According to HSEsol, tetragonal PdS has an average volume per atom of 16.7 Å^3/atom. Experimentally, PdS (P42/m) has a volume of 17.07 Å³/atom (diffraction).
At the r2SCAN+rVV10 with HSE06 band edges level, cubic MgTe2 (110) on cubic InP (110) shows a valence-band edge of MgTe2 above that of InP of -0.00716 eV and a conduction-band edge of MgTe2 above that of InP of 0.353 eV.
According to MEAM (force field), Fe4 Mn3 (space group C2/m, no. 12) (remark: without LO-TO splitting) has a highest optical phonon frequency at Γ of 266 cm^-1.
According to HSE06, fluorine substituting for oxygen in C18H15CrNO3 (space group P-1, no. 2) (2i site at (0.41, 0.1, 0.03)) has an ε(0/+1) − Ev of 1.61 eV, an Ec − ε(0/+1) of 2.37 eV, an ε(−1/0) − Ev of 3.71 eV and an Ec − ε(−1/0) of 0.27 eV.
According to HISS, RuRh2In2Ga (space group I4/mmm) has a DOS within ~0.4 eV of EF of 0.184 states/eV per atom and a ΔH_mix relative to RuRh2Ga3 (P4/mmm) and RuRh2In3 (P4/mmm) of 43.07 meV atom⁻¹.
At the r2SCAN level, Ag6 O7 Si2 (space group P2/c, no. 13) (remark: doubtful: the cell may not be fully relaxed) shows a conventional-cell β of 115.3 °.
According to r2SCAN+SOC, electrons in Ca5Ga2As6 (space group Pbam) (remark: The undoped crystal's own electrons and holes change the coefficient by 10 μV/K or more up to 10¹⁹ per cm³ at 600 K and up to 10¹⁹ at 900 K, and the second set's often at heavier doping and lower temperature too. Those values hang on the gap, and on giving electrons and holes the same relaxation time. r2SCAN usually makes a gap too narrow. HSE06 gives these bands a gap of 0.69 eV) has a Seebeck coefficient at 900 K and a carrier concentration of 1e+18 cm⁻³ of -58 μV/K, a Seebeck coefficient at 900 K and a carrier concentration of 1e+19 cm⁻³ of -145 μV/K, a Seebeck coefficient at 900 K and a carrier concentration of 1e+20 cm⁻³ of -188 μV/K and a Seebeck coefficient at 900 K and a carrier concentration of 1e+21 cm⁻³ of -41 μV/K.
According to r2SCAN, Bi2 Fe1 Hf6 (space group P-62m, no. 189) has a magnitude of the Fe spin magnetic moment with spin-orbit coupling of 1.74 Bohr magnetons.